DFT results

r2SCAN with HSE06 band edges run on FeSi-type RuGe, C incorporated on the Ge sublattice (C_Ge), under the most favorable growth conditions for the defect finished: midgap formation energy = 2.53 eV
r2SCAN + SOC run on CaGeSe2 (Pm) (remark: The undoped crystal's own electrons and holes change the coefficient by 10 μV/K or more up to 10¹⁸ per cm³ at 900 K, and the second set's often at heavier doping and lower temperature too. Those values hang on the gap, and on giving electrons and holes the same relaxation time. r2SCAN usually makes a gap too narrow. HSE06 gives these bands a gap of 1.05 eV) finished: intrinsic thermopower along the most conductive direction at 600 K = -105 μV K⁻¹, intrinsic thermopower along the most conductive direction at 900 K = -84 μV K⁻¹, intrinsic thermopower along the second most conductive direction at 600 K = -95 μV K⁻¹, intrinsic thermopower along the second most conductive direction at 900 K = -56 μV K⁻¹, thermoelectric power of the undoped crystal along its least conducting principal axis at 600 K = 99 μV K⁻¹, thermoelectric power of the undoped crystal along its least conducting principal axis at 900 K = 17 μV K⁻¹
r2SCAN+rVV10 run on SrCuSbTe3 (P21/m) finished: atomic volume = 30.5 Å³/atom
r2SCAN + SOC run on Sr5Te4Se (I4/mmm), p-type carriers finished: thermoelectric power at 900 K and a carrier density of 1e+18 cm⁻³ = 602 μV K⁻¹, thermoelectric power at 900 K and a carrier density of 1e+19 cm⁻³ = 404 μV K⁻¹, thermoelectric power at 900 K and a carrier density of 1e+20 cm⁻³ = 216 μV K⁻¹, thermoelectric power at 900 K and a carrier density of 1e+21 cm⁻³ = 81 μV K⁻¹
r2SCAN+rVV10 run on CsK2IBr4 (C2/c) finished: magnitude of the I quadrupole coupling constant = 2943 MHz, highest NQR transition frequency for I = 883 MHz
r2SCAN run on Mg12In3Bi (P4/mmm) finished: elastic stiffness constant C11 = 71.6 GPa, elastic stiffness constant C12 = 32.8 GPa, elastic stiffness constant C13 = 29.2 GPa, elastic stiffness constant C33 = 73.8 GPa, elastic stiffness constant C44 = 20.4 GPa, elastic stiffness constant C66 = 24.5 GPa
r2SCAN+rVV10 run on CrNb2S6 (C2/m) finished: ρλ along the worst axis = 185 ×10⁻¹⁶ Ω m², spin polarization P of the electric current = -48 %
r2SCAN+rVV10 run on F-43m BAs(111)A on P63/mmc K3P(0001), fit 4 finished: ideal work of separation (W_sep) = 0.672 J/m2, shortest interatomic distance across the interface = 3.33 angstrom, interface dipole barrier = 2.90 eV
r2SCAN+rVV10 run on cubic GaSb (110)/rhombohedral NaTmS2 (0001) stack finished: ideal work of separation (W_sep) = 0.205 J/m2, shortest interatomic distance across the interface = 3.05 angstrom, interface dipole barrier = 0.779 eV
r2SCAN + SOC run on KHg2(SO3)Cl3 (Cmc21) finished: spin splitting ΔEVB = 5 meV, valence-band spin-splitting coefficient α = 0.11 eV Å, conduction-electron spin splitting = 0.00 meV
r2SCAN run on ThPt3Be2 (P6/mmm) finished: atomic volume = 15.5 Å³/atom
r2SCAN run on Ca2NiPtSn4 (Amm2) finished: plasma energy = 4.48 eV, rms Fermi velocity ⟨v_F²⟩^(1/2) = 7.38 ×10⁵ m/s, bulk resistivity × electron mean free path = 18.8 ×10⁻¹⁶ Ω m², minimum unscreened plasma frequency = 4.31 eV, highest plasma frequency ωp in any direction = 4.80 eV, product of bulk resistivity and mean free path (ρ0λ) along the optimal axis = 15.2 ×10⁻¹⁶ Ω m²
r2SCAN run on Y2CF2 (P-3m1), at T = 600 K finished: 100 × F_cubic/F_harmonic at classical thermal displacements = 22, percentage of the inverse lifetime of heat-carrying phonons due to four-phonon collisions = 13, coherences' conductivity κC as a percentage of total lattice thermal conductivity = 10
r2SCAN+U run on orthorhombic Li2NiO2, at T = 300 K finished: phonon frequency at which cumulative κ_lat reaches 50% of the total = 122 cm^-1, phonon frequency at which cumulative κ_lat reaches 90% of the total = 266 cm^-1
r2SCAN run on LaPtAlO6 (P312) (remark: may be too low, without LO-TO splitting) finished: highest phonon frequency ω_max = 705 cm^-1
r2SCAN + SOC run on SrZn(CN2)2 (Cmcm), n-type carriers finished: thermoelectric power at 900 K and a carrier density of 1e+18 cm⁻³ = -649 μV K⁻¹, thermoelectric power at 900 K and a carrier density of 1e+19 cm⁻³ = -451 μV K⁻¹, thermoelectric power at 900 K and a carrier density of 1e+20 cm⁻³ = -256 μV K⁻¹, thermoelectric power at 900 K and a carrier density of 1e+21 cm⁻³ = -93 μV K⁻¹
r2SCAN run on MnFe2Co3 (P-3m1) finished: bulk modulus B0 = 206 GPa
r2SCAN+rVV10 run on Ba7B4S13 (C2/c) finished: E_above_hull = 0.0 meV/atom, cohesive energy per atom = 5.13 eV atom⁻¹, theoretical density = 3.84 g cm⁻³
r2SCAN run on W24N47Cl (P1) finished: theoretical density = 5.79 g cm⁻³, E_compound − E_competing phases = 196 meV/atom, cohesive energy per atom = 6.09 eV atom⁻¹
LAK run on Cu3SbSe3 (Pnma), using the r²SCAN-relaxed structure finished: computed energy gap = 0.87 eV; vs observed: optical gap 0.95 eV (roughly, from a Tauc plot for an indirect gap, at room temperature, by optical absorption, on a powder)
r2SCAN + SOC run on orthorhombic PdSe2 (Pbca) (remark: The undoped crystal's own electrons and holes change the coefficient by 10 μV/K or more up to 10²⁰ per cm³ at 300 K, up to 10²⁰ at 600 K and up to 10²⁰ at 900 K, and the second set's often at heavier doping and lower temperature too. Those values, of which some even have their sign reversed, hang on the overlap, and on giving electrons and holes the same relaxation time. r2SCAN can close a real gap. HSE06 gives these bands a gap of 0.57 eV) finished: thermoelectric power of the undoped crystal at room temperature with density-of-states scattering = -31 μV K⁻¹, thermoelectric power of the undoped crystal at 600 K with density-of-states scattering = -2 μV K⁻¹, thermoelectric power of the undoped crystal at 900 K with density-of-states scattering = 27 μV K⁻¹
r2SCAN+rVV10 run on PtSeS (P21/m), at T = 600 K finished: lattice thermal conductivity along the a axis within a single 100 nm grain = 0.81 W m-1 K-1, κL ∥ b (within one 100 nm grain) = 21 W m-1 K-1, κL ∥ c (within one 100 nm grain) = 19 W m-1 K-1
r2SCAN+rVV10 run on Lu2CAt2 (P-3m1), at T = 300 K finished: median speed of the phonons responsible for heat conduction along the hardest heat-flow direction = 1.3 km s⁻¹, median lifetime of the phonons responsible for heat conduction along the hardest heat-flow direction = 91 ps
r2SCAN run on AgCuF3 (I4/mmm) finished: effective density of states in the valence band at room temperature = 1.3e+20 per cm³, E(VB) − E(VB−1) in the spin channel of the valence-band maximum = 1.33 eV, energy spacing ΔE between the α- and β-spin valence-band tops = 0.24 eV